## C11H7 (P21, 72 atoms per cell, 150 K, diffraction)
Lab-measured results
unit cell volume: 686.7 Å³